First-principles data

Compound; Symmetry; System; Method; Result; expt.
Ge3STe2; Cm; -; r²SCAN; "unit cell dimension a 7.779 Å; b 4.068 Å; lattice parameter c 9.874 Å; volumetric mass density 5.380 g/cm³; average nearest-neighbor distance ⟨dNN⟩ 2.634 Å; interaxial angle β in the conventional cell 93.66 degrees"; -
LaCN2F; Cmcm; As_N center, 1 in 20; HSE06; "unit cell dimension a 3.850 Å; b 9.124 Å; lattice parameter c 7.962 Å; average distance from the impurity site to its closest neighbour 1.742 Å; per-atom volume change ΔV/V0 5.492 %"; -
AlCu2Sc3; P4/mmm; -; r²SCAN; "unit cell dimension a 3.261 Å; lattice parameter c 10.04 Å"; -
Zn4CdS3Te2; Imm2; -; HSE06; "unit cell dimension a 4.087 Å; b 4.121 Å; lattice parameter c 28.99 Å; volumetric mass density 4.934 g/cm³; average nearest-neighbor distance ⟨dNN⟩ 2.459 Å"; -
NbTbBa2O6; I4/m; -; PBE+D3; "unit cell dimension a 5.965 Å; lattice parameter c 8.534 Å"; a = 5.984, c = 8.482 Å (diffraction)
NiO; R-3m; -0.75% uniaxial strain along [1-100]; GGA-PBEsol; "unit cell dimension a 2.908 Å; lattice parameter c 7.111 Å; volumetric mass density 7.109 g/cm³; average nearest-neighbor distance ⟨dNN⟩ 2.055 Å; minimum first-shell distance around Ni 2.055 Å; distance from nickel to the furthest atom in its first coordination sphere 2.060 Å"; "unstrained NiO (NaCl type, rhombohedrally distorted, R-3m): a = 4.18 Å; unstrained NiO (trigonal, R-3m): density = 6.853 g/cm³ (300 K, X-ray density)"
InGaSbAs; Cm; at 1 GPa; r²SCAN; "unit cell dimension a 14.29 Å; b 4.303 Å; lattice parameter c 7.457 Å; volumetric mass density 5.607 g/cm³; average nearest-neighbor distance ⟨dNN⟩ 2.559 Å; minimum first-shell distance around Ga 2.459 Å"; -
Zr2Sn3S5Se5; P3m1; As substituting for Se (site 5 of 5), 1 in 15; r²SCAN+D3(BJ); "unit cell dimension a 3.743 Å; lattice parameter c 29.95 Å; average distance from the dopant site to its 3 nearest neighbors 2.686 Å; per-atom volume change ΔV/V0 -1.006 %"; -